DFT results

Crystal & Symmetry & Case & Method & Remark & Result & experiment \\
\hline
(10-11)-oriented ScPo surface & P63/mmc & - & r2SCAN & - & E_surf 0.64 J/m2 & - \\
Rb2NaRhF6 & Fm-3m & at 300 K & r2SCAN & - & lattice thermal conductivity (kL) 1.9 W/m·K; isotopically pure lattice thermal conductivity 1.9 W/m·K; phonon thermal conductivity κph in grains of size 100 nm 1.6 W/m·K; phonon thermal diffusivity 0.80 mm²/s; volumetric heat capacity at constant volume 2.39 MJ/(m³ K); heat-capacity-weighted anharmonic phonon linewidth as a percentage of frequency 4.6 & - \\
CdS(110) [F-43m]/Bi4Ge3O12(110) [I-43d] interface & - & - & r2SCAN+rVV10 with HSE06 band edges & - & hole barrier from CdS into Bi4Ge3O12 1.05 eV; electron barrier from Bi4Ge3O12 into CdS -1.42 eV & - \\
CdI2-type VCl2 & P-3m1 & - & r2SCAN+U+rVV10 and HSE06 & - & static dielectric constant κ 4.4 & - \\
Na3Y3US8 & R-3m & - & r2SCAN & - & conduction-band effective mass 11.00 m_0 & - \\
α-GaGeTe & - & - & r2SCAN+rVV10 & - & crystallographic density Dx 5.40 g/cm^3; cohesive energy per atom 3.48 eV/atom & density = 5.3 g/cm³ (rhombohedral, directly measured, below X-ray density) \\
Zr5Ga2C3 & R-3m & neutral V(Ga) defect, Ga-rich & r2SCAN & - & E_f (unrelaxed) 2.64 eV; net moment change 0.1 Bohr magnetons & - \\
Ba5Zn6 & Cmmm & - & r2SCAN & - & second-order elastic constant C44 8.8 GPa; second-order elastic constant C55 3.0 GPa; second-order elastic constant C66 7.1 GPa & - \\
YNiHgGe2 & I-4m2 & +1.5% biaxial strain in the (001) plane & MACE-MPA-0 (machine-learned potential) & - & ΔE vs. the undeformed cell 2.810 meV/atom; average of the two in-plane principal stresses (tension taken as positive) 1.509 GPa & - \\
Nb4As3 & Cmcm & - & r2SCAN & - & CIELAB lightness 77; CIELAB a* 0.00; CIE b* 3; CIE 1976 a,b chroma 3 & - \\
Co3Si & Fm-3m & - & r2SCAN & - & Co 3d partial density of states at the Fermi level per eV per Co atom 0.80; Si 3p partial density of states at the Fermi level per eV per Si atom 0.22 & - \\
BaAgAmS3 & C2/m & - & HSE06 & - & computed smallest direct band-gap energy Eg,dir 1.37 eV & - \\
CuNi2Ti3(PO4)6 & P1 & - & r2SCAN+U & - & conduction-band effective mass 48.00 m_0 & - \\
KZnAs & P63/mmc & - & r2SCAN+rVV10 & - & size of the Zn NMR quadrupolar coupling CQ 37.5 MHz; highest ν_NQR(Zn) 11.2 MHz; electric field gradient Vzz at As -5.61 ×10²¹ V/m²; EFG asymmetry parameter η at the As site 0.00; size of the As NMR quadrupolar coupling CQ 42.2 MHz; highest ν_NQR(As) 21.1 MHz & - \\
Gd3Ag3Ge2Si & P-62m & - & r2SCAN & - & net spin moment 0.00 μB/atom & - \\
hexagonal Al4SiC4 & - & +1.5% uniaxial strain along [11-20] & LC-ωPBE & - & computed Eg^dir 7.534 eV & unstrained Al4SiC4 (hexagonal wurtzite-type Al4SiC4, P63mc): smallest direct gap = 3.2 eV (phase modulated spectroscopic ellipsometry) \\
Sr2La2CuO2N2 & I4/mmm & - & r2SCAN & - & crystallographic density Dx 6.14 g/cm^3; formation energy ΔEcp relative to the most competing phases 75 meV/atom; cohesive energy per atom 5.33 eV/atom; total density of states (TDOS) at EF 0.17 per eV per atom & - \\
PbSe3 & P21/m & - & r2SCAN+SOC & The undoped crystal's own electrons and holes change the coefficient by 10 μV/K or more up to 10¹⁸ per cm³ at 300 K, up to 10¹⁹ at 600 K and up to 10²⁰ at 900 K, and the second set's often at heavier doping and lower temperature too. Those values hang on the gap, and on giving electrons and holes the same relaxation time. r2SCAN usually makes a gap too narrow. HSE06 gives these bands a gap of 0.39 eV & thermopower S (undoped, best-conducting direction, 300 K) 444 μV/K; thermopower S (undoped, best-conducting direction, 600 K) 375 μV/K; thermopower S (undoped, best-conducting direction, 900 K) 322 μV/K; undoped Seebeck coefficient along the second-best conducting direction at 300 K -300 μV/K; undoped Seebeck coefficient along the second-best conducting direction at 600 K -204 μV/K; undoped Seebeck coefficient along the second-best conducting direction at 900 K -170 μV/K & - \\
GaAl3As3Sb & P3m1 & +1.2% biaxial strain in the (0001) plane & GFN1-xTB (tight binding) & without LO-TO splitting & ω_max(Γ) 385 1/cm & - \\
TiTaMnRu & P4mm & - & r2SCAN & - & absorptive part of the interband relative permittivity at 3 eV 28; absorptive part of the interband relative permittivity at 5 eV 17 & - \\
TaTe4 & P4/ncc & at 600 K & r2SCAN+rVV10 & metallic, and in good metals electrons carry most of the heat; the lattice part leaves out scattering by electrons, so may be too high & lattice thermal conductivity (kL) 1.9 W/m·K; isotopically pure lattice thermal conductivity 1.9 W/m·K; phonon thermal conductivity κph in grains of size 100 nm 1.3 W/m·K; phonon thermal diffusivity 1.4 mm²/s; volumetric heat capacity at constant volume 1.39 MJ/(m³ K); heat-capacity-weighted anharmonic phonon linewidth as a percentage of frequency 2.0 & - \\
AgGeSbO5 & C2/c & V(Ag) defect, in the growth that favours it most & r2SCAN with HSE06 band edges & further charges may be stable & formation energy with the Fermi level at midgap 0.81 eV & - \\
Ba3MgRe2O9 & P-3m1 & - & r2SCAN & - & Weiss constant θ -379 K & - \\
(010)-oriented GaAl2Sb3 surface & Cc & 19.5 Å film & HSE06 & - & nearest-neighbor distance averaged over all atoms 2.654 Å; slab thickness d between the centres of the outermost atoms 17.94 Å; shortest interatomic distance 2.630 Å & - \\
Hf2ZrPb & Cmcm & - & Meep, on r2SCAN & - & photomask dense-line image contrast 92.5 %; mask's best-focus shift between two pitches 9.0 nm & - \\
Zr3Cu2Al4 & C2/m & - & r2SCAN & metallic, and in good metals electrons carry most of the heat & Pugh's ratio B/G 1.50; longitudinal speed of sound 6.49 km s⁻¹; transverse wave speed cT 3.86 km s⁻¹; Debye-averaged speed of sound 4.27 km s⁻¹; ΘD 493 K; minimum lattice contribution to the thermal conductivity 1.2 W/m·K & - \\
HgGaCl4 & P-1 & +2.4% uniaxial strain along [100] & HSE06+D3 & - & a 6.702 Å; unit-cell parameter b 6.738 Å; c lattice constant 9.399 Å; crystallographic density Dx 3.822 g/cm^3; nearest-neighbor distance averaged over all atoms 2.237 Å; shortest Hg–neighbor distance in the first coordination shell 2.496 Å & - \\
P4/nmm LaOF(001) on P-6m2 WN(10-10) & - & - & r2SCAN+rVV10 & this method missed its lab check & static εzz of the film (z along the normal) 10.7 & - \\
BaLaAgSe2S & Cmcm & V(La) defect & r2SCAN+rVV10 with HSE06 band edges & further charges may be stable & (+/3+) level relative to the valence band maximum 0.20 eV; (+/3+) level's depth below the conduction band minimum 2.11 eV; (-/+) level relative to the valence band maximum 0.37 eV; (-/+) level's depth below the conduction band minimum 1.94 eV; (3-/2-) level relative to the valence band maximum 1.26 eV; (3-/2-) level's depth below the conduction band minimum 1.05 eV & - \\
SrMn2S4 & Fdd2 & at 300 K & r2SCAN & - & phonon frequency at which cumulative κ_lat reaches 50% of the total 39 1/cm; phonon frequency at which cumulative κ_lat reaches 90% of the total 111 1/cm & - \\
Sc6Te2S & C2/m & - & r2SCAN & - & unscreened intraband plasma energy 2.27 eV; minimum Drude plasma frequency over polarization directions 1.44 eV; lowest plasmon excitation energy 16.45 eV; solar absorptance αs (opaque) 50 %; visible transmittance T_vis at a film thickness of 10 nm 34 %; hyperbolic window width 0.00 eV & - \\
LaPO4 & P21/c & - & r2SCAN & - & energy separation between the two highest valence bands 0.05 eV & - \\